Calculated properties

Cd4BeTe5 (Imm2) was studied in HSE06 hybrid DFT, where its calculated energy gap equals 1.81 eV.
Within HSE06 hybrid DFT, Tl3IBr2 (Immm) is found to have a calculated energy gap of 2.56 eV.
RbBeCl3 (Cmc2_1) (uniaxial strain ∥ [001]: +0.8%) was studied in TASK, where its calculated energy gap equals 8.89 eV.
Ta2NbSi (Ama2) (-0.5% biaxial strain in the (010) plane) was studied in r2SCAN+rVV10, where its calculated energy gap equals 0.00 eV.
RbGa(SeO4)2 (C2/m) was studied in HSE06 hybrid DFT, where its calculated energy gap equals 5.06 eV.
strontium uranate (R-3m) was studied in B1WC, where its calculated energy gap equals 3.49 eV.
413 MAX phase Ti4AlN3 (+1% (10-10) biaxial strain) was studied in HSE06 hybrid DFT, where its calculated energy gap equals 0.00 eV. Measurements on unstrained Ti4AlN3 (P63/mmc) find a band gap of 0 eV (a metal, no gap).
Within r2SCAN+D3(BJ), Zr3TaTe8 (R-3m) is found to have a calculated energy gap of 0.00 eV.
bromine (Cmce) was studied in GW (G0W0 from r2SCAN), where its calculated energy gap equals 3.08 eV.
Within HSE06 hybrid DFT, FeC2N2S2 (C2/m) (remark: not the ground state) is found to have a calculated energy gap of 2.57 eV. As measured, it has a band gap of 3.2 eV (powder, diffuse reflectance).
BaTeS3 (Pnma) was studied in HSE06 hybrid DFT, where its calculated energy gap equals 2.68 eV.
Within HSE06 hybrid DFT, InAlAsSb (Pmm2) is found to have a calculated energy gap of 0.81 eV.
Within G0W0 from r2SCAN, plus r2SCAN's shift by spin-orbit coupling, zinc-blende boron antimonide (geometry optimized with r2SCAN) is found to have a calculated energy gap of 1.22 eV.
the (110) Ga2GeS surface (I-42d) (slab thickness = 4.0 Å) was studied in PBEsol+D3, where its calculated energy gap equals 1.44 eV.
LaPtBr (P213) was studied in HSE06 hybrid DFT, where its calculated energy gap equals 2.68 eV.
Na2PbCdCl6 (R3) (uniaxial strain ∥ [1-100]: +1.5%) was studied in evGW0@PBEsol, where its calculated energy gap equals 5.55 eV.